Measured properties

Q: What conventional cell volume has been measured for C2H5ON6 (Cc, 112 atoms per cell, 296 K, diffraction)?
A: 1066 Å³.

Task: give the experimental result for YB2Ru3 (P6/mmm, 6 atoms per cell, powder X-ray diffraction).
Answer: conventional cell volume 78.58 Å³

Task: give the experimental result for H4C3SN2O3 (P42/mbc, Z = 8, 301 K, diffraction).
Answer: conventional cell volume 1085 Å³

Task: give the experimental result for YCuMg (P-62m, 9 atoms per cell).
Answer: conventional cell volume 191.8 Å³